{"formula": "Eu1 H1 O5 S1", "sg": "P21/c", "xc": "r2SCAN", "local magnetic moment on Eu [Bohr magnetons]": 5.98}
{"formula": "Eu1 I2 N2 Sr3", "sg": "P3m1", "xc": "r²SCAN+rVV10", "local magnetic moment on Eu [Bohr magnetons]": 6.70}
{"formula": "Cs3MnI5", "sg": "I4/mcm", "xc": "r²SCAN+U+rVV10", "local magnetic moment on Mn [Bohr magnetons]": 4.50}
{"formula": "Cr1 Mg30 O32 Sr1", "sg": "P4/mmm", "xc": "r²SCAN+U", "local magnetic moment on Cr [Bohr magnetons]": 3.02}
{"formula": "ScFeGeH", "sg": "P4/nmm", "xc": "r2SCAN", "local magnetic moment on Sc [Bohr magnetons]": 0.04, "local magnetic moment on Fe [Bohr magnetons]": 2.73, "local magnetic moment on Ge [Bohr magnetons]": -0.05}
{"formula": "(NH4)3KCu2Cl8·4H2O", "sg": "P-4", "xc": "r²SCAN+rVV10", "local magnetic moment on Cu [Bohr magnetons]": 0.67}
{"formula": "Ce2 K3 Np1 Se6", "sg": "C2/m", "xc": "r²SCAN+rVV10", "local magnetic moment on Ce [Bohr magnetons]": 1.03, "local magnetic moment on Np [Bohr magnetons]": 3.71}
{"formula": "At1 Cr1 S1", "sg": "Pmmn", "xc": "r²SCAN+rVV10", "local magnetic moment on Cr [Bohr magnetons]": 2.81, "local magnetic moment on S [Bohr magnetons]": -0.10, "local magnetic moment on At [Bohr magnetons]": -0.05}
{"formula": "Ca1 O6 Pu1 Sr2", "sg": "P21/c", "xc": "r²SCAN+U", "local magnetic moment on Pu [Bohr magnetons]": 2.11}
{"formula": "As1 Cl3 Eu2 Sr1", "sg": "P4/mmm", "xc": "r²SCAN+rVV10", "local magnetic moment on Eu [Bohr magnetons]": 6.85, "local magnetic moment on As [Bohr magnetons]": -0.08}
{"formula": "AgPuMo2O8", "sg": "I-4", "xc": "r2SCAN", "local magnetic moment on Pu [Bohr magnetons]": 4.43}
{"formula": "C32H28Br2CuN4", "sg": "P-1", "xc": "r²SCAN+rVV10", "local magnetic moment on Cu [Bohr magnetons]": 0.55, "local magnetic moment on Br [Bohr magnetons]": 0.11}
{"formula": "Mn1 Nb1 Sb1", "sg": "F-43m", "xc": "r2SCAN", "local magnetic moment on Nb [Bohr magnetons]": -0.84, "local magnetic moment on Mn [Bohr magnetons]": 2.16}
{"formula": "B6 Co21 Sc2", "sg": "Fm-3m", "xc": "r2SCAN", "local magnetic moment on Sc [Bohr magnetons]": -0.25, "local magnetic moment on B [Bohr magnetons]": -0.10}
{"formula": "Cr1 La1 O6 Pu1", "sg": "P-31c", "xc": "r2SCAN", "local magnetic moment on Cr [Bohr magnetons]": 2.20, "local magnetic moment on Pu [Bohr magnetons]": 2.37, "local magnetic moment on O [Bohr magnetons]": -0.07}
{"formula": "Co7 Zn1", "sg": "Fm-3m", "xc": "r2SCAN", "local magnetic moment on Zn [Bohr magnetons]": -0.05}
{"formula": "Cl6 Cu1 Ir1 Rb1", "sg": "C2", "xc": "r²SCAN+rVV10", "local magnetic moment on Cu [Bohr magnetons]": 0.54, "local magnetic moment on Ir [Bohr magnetons]": 0.09}
{"formula": "La1 Mg2 Ni9", "sg": "R-3m", "xc": "r2SCAN", "local magnetic moment on La [Bohr magnetons]": -0.06}
{"formula": "Cu1 Si1 Zr4", "sg": "P4/mcc", "xc": "r2SCAN", "local magnetic moment on Zr [Bohr magnetons]": 0.07, "local magnetic moment on Cu [Bohr magnetons]": 0.04}
{"formula": "Te3 Ti2", "sg": "R-3", "xc": "r²SCAN+rVV10", "local magnetic moment on Te [Bohr magnetons]": -0.04}
{"formula": "Ga3 Mn1 Ni2", "sg": "P4/mmm", "xc": "r2SCAN", "local magnetic moment on Mn [Bohr magnetons]": 3.36}
{"formula": "Cu1 F6 Si1", "sg": "P-1", "xc": "r2SCAN", "local magnetic moment on Cu [Bohr magnetons]": 0.81}
{"formula": "As2 Ce1 Y1", "sg": "R-3m", "xc": "r²SCAN+rVV10", "local magnetic moment on Ce [Bohr magnetons]": 0.89}
{"formula": "MnCu4Al", "sg": "Cmmm", "xc": "r2SCAN", "local magnetic moment on Mn [Bohr magnetons]": 3.74, "local magnetic moment on Al [Bohr magnetons]": -0.04}
{"formula": "Ni2CrV3(PO4)6", "sg": "P1", "xc": "r²SCAN+U", "local magnetic moment on Cr [Bohr magnetons]": 2.38}
{"formula": "Cl1 O2 Pu1 Sr1", "sg": "P21/m", "xc": "r2SCAN", "local magnetic moment on Pu [Bohr magnetons]": 4.12}
{"formula": "orthorhombic LaYbO3", "sg": "Pnma", "xc": "r2SCAN", "local magnetic moment on Yb [Bohr magnetons]": 0.93, "measured": "ordered moment = 0.87 μB (for Yb, 1.5 K, neutron powder diffraction)"}
{"formula": "RbMgCrCl6", "sg": "P312", "xc": "r²SCAN+U+rVV10", "local magnetic moment on Cr [Bohr magnetons]": 2.75}
{"formula": "Al1 Fe14 Zn1", "sg": "P4/mmm", "xc": "r2SCAN", "local magnetic moment on Zn [Bohr magnetons]": -0.09, "local magnetic moment on Al [Bohr magnetons]": -0.15}
{"formula": "Cu2 Fe3 Pt3", "sg": "Immm", "xc": "r2SCAN", "local magnetic moment on Cu [Bohr magnetons]": 0.04}
{"formula": "Cs2LiPuAt6", "sg": "Fm-3m", "xc": "r²SCAN+rVV10", "local magnetic moment on Pu [Bohr magnetons]": 4.97}
{"formula": "Cl6 Cu1 K1 Np1", "sg": "P-31c", "xc": "r²SCAN+U+rVV10", "local magnetic moment on Np [Bohr magnetons]": 2.88}